With PET-OMAD-S+D3(BJ) (machine-learned potential), we obtain for C6H2B2Cl2Se4 (space group P-1) (-2% biaxial strain in the (001) plane) a V/N of 17.1 Å³/atom.
With PET-OMAD-S (machine-learned potential), we obtain for SrCuO<sub>2</sub> (space group Cmcm) a V/N of 14.0 Å³/atom.
Calculations on monoclinic TlFeO2 (space group P21) with r2SCAN+U yield a V/N of 18.1 Å³/atom.
Calculations on WMo (space group Imma) with r²SCAN yield a V/N of 15.8 Å³/atom.
Calculations on RbKTa<sub>2</sub>O<sub>6</sub> (space group Fm-3m) with r²SCAN yield a V/N of 12.9 Å³/atom.
Experimentally, C2H6N8O3Pb (P21/c) has a volume of 10.95 Å³/atom (296 K, diffraction). With r2SCAN+rVV10, we obtain for C<sub>2</sub>H<sub>6</sub>N<sub>8</sub>O<sub>3</sub>Pb (space group P2<sub>1</sub>/c) a V/N of 10.3 Å³/atom.
With r2SCAN+rVV10, we obtain for Ba4SbSe2 (space group I41/amd) a V/N of 40.9 Å³/atom.
Calculations on trigonal TlGeSbI6 (space group P312) with revTPSS yield a V/N of 42.9 Å³/atom.